EuSb2O4I [P4/mmm] by the Hubbard-I limit (on PBEsol, with multiplets scaled to measurement) => CT energy (filled bands → 4f) 2.44 eV, valency of the lanthanide ion within Hubbard-I 3
TaRbOCl4 [P4] by r2SCAN+rVV10 => hydrostatic piezoelectric charge coefficient 15.8 pC/N, minimum principal piezoelectric strain coefficient for a field along the polar axis -6.6 pC/N, maximum shear piezoelectric coefficient 27.3 pC/N, maximum thickness-shear electromechanical coupling coefficient k² 10.4 %
Cu3LaTe3 [R-3] by r2SCAN => D_calc 6.64 g/cc, energy relative to competing phases 55 meV per atom, E_coh per atom 3.88 eV per atom
KRbH2 [P4/mmm] by PBE => static dielectric constant ε0 9.6